Ta2Nb5, (0001) thin film, approximately 13 Å thick, {111} in cubic notation by DFT-PBEsol → calculated band gap 0.0 eV
orthorhombic TiSiGe (Fdd2, no. 43), +1% strain applied along the [100] axis by LAK → calculated band gap 0.0 eV
BaSrTiSnO6 (F-43m) by PBE0 → calculated band gap 5.6 eV
wolframite-type ScTaO4, -2.4% strain applied along the [010] axis by TM → calculated band gap 4.2 eV
MoPd2 (Cmcm), (001) surface, 11.1 Å film by DFT-r2SCAN → calculated band gap 0.0 eV
triclinic C14H6Ag2N2NiO10 (P-1, no. 2) by DFT-HSE06 → calculated band gap 3.4 eV
C17H14O3S2 (P-1) by DFT-HSE06 → calculated band gap 3.6 eV
Sc2AlC (P63/mmc) by r2SCAN+rVV10 → calculated band gap 0.0 eV
monoclinic PmTb2In3Te6 (C2/m, no. 12) by r2SCAN+rVV10 (remark: 4f levels left out) → calculated band gap 0.0 eV
triclinic AuS2Cl2 (P-1, no. 2) by DFT-HSE06 → calculated band gap 1.5 eV
monoclinic Rb2PuO2Br4 (C2/m, no. 12) by r2SCAN+U → calculated band gap 1.4 eV
orthorhombic Cd2HgSe2Te (Imm2, no. 44) by MS2 (remark: doubtful: the gap is so narrow that the bands may be crossed or inverted) → calculated band gap 0.1 eV
monoclinic HfSi2O6 (C2/c, no. 15) by DFT-r2SCAN → calculated band gap 6.2 eV
hexagonal Ba3Sr3As2P4 (P-62m, no. 189) by DFT-HSE06 → calculated band gap 1.1 eV
tetragonal K2MgTiSi2 (P-4m2, no. 115) by DFT-r2SCAN → calculated band gap 0.5 eV
rhombohedral CsAcSeTe (R3m, no. 160) by TASK → calculated band gap 3.5 eV
orthorhombic SrNb2O4 (Pbcm, no. 57) by HSEsol → calculated band gap 1.8 eV
rhombohedral NaYbS2 (R-3m, no. 166) by HSEsol → calculated band gap 2.2 eV; vs experiment: band gap = 2.7 eV (optical absorption)
monoclinic C12H8CoN2O6 (C2/c, no. 15) by DFT-HSE06 → calculated band gap 2.6 eV
AuLiCuPSe4 (I-4), +0.5% uniaxial strain along [001] by DFT-PBEsol → calculated band gap 0.4 eV
trigonal InAl5P4As2 (P3m1, no. 156) by DFT (LDA) → calculated band gap 0.5 eV
CdSnP2 chalcopyrite, +3% equibiaxial strain in (001), other strain components zero by MS-B86bl → calculated band gap 0.4 eV; vs experiment: unstrained CdSnP2 (I-42d): band gap = 1.17 eV
orthorhombic W2Co3PtNi2 (Pmm2, no. 25) by HSE12s → calculated band gap 0.0 eV
rhombohedral NiAu6 (R-3m, no. 166) by DFT-r2SCAN → calculated band gap 0.0 eV